Calculated properties

TaBS (space group R-3m) by BEEF-vdW → theoretical E_gap 0.0 eV
BaHOCl (space group P63mc, No. 186) by r2SCAN50 → theoretical E_gap 9.3 eV
Rb2TiI2Cl4 (space group I4/mmm, No. 139) by DFT-HSE06 → theoretical E_gap 2.4 eV
CsCl-type scandium antimonide by DFT-HSE06 → theoretical E_gap 0.0 eV
BaMg3TiN4 (space group Cm, No. 8) by GW (G0W0 from r2SCAN) → theoretical E_gap 3.5 eV
Rb2VI4Cl2 (space group C2/m, No. 12) by DFT-HSE06 → theoretical E_gap 1.1 eV
Bi4ZnO9 (space group P2/c, No. 13) by DFT-HSE06 → theoretical E_gap 2.4 eV
Ir5Al4Ge (space group P4/mmm, No. 123), uniaxially strained by +2% along [110] by DFT-PBEsol → theoretical E_gap 0.0 eV
LiAl7Ta16O48 (space group Fmmm, No. 69) by DFT-HSE06 → theoretical E_gap 0.8 eV
Zr3Fe4As4 (space group Pm, No. 6) by DFT-HSE06 → theoretical E_gap 0.0 eV
CsPrS2 (space group P63/mmc) by DFT-HSE06 (remark: 4f levels left out) → theoretical E_gap 3.1 eV
Li4TaNb3O12 (space group R3, No. 146) by DFT-HSE06 → theoretical E_gap 5.0 eV [measured: LiNb0.75Ta0.25O3 (alloy, R3c): band gap = 4.1 eV (diffuse reflectance)]
BeCdSi2P4 (space group I-4, No. 82) by DFT-PBEsol → theoretical E_gap 1.2 eV
Y2Pt4GeSi3 (space group P-4m2) by DFT-r2SCAN → theoretical E_gap 0.0 eV
RhCu2 (space group C2/m, No. 12) by WC → theoretical E_gap 0.0 eV
C15H12O5 (space group P-1, No. 2) by DFT-HSE06 → theoretical E_gap 3.2 eV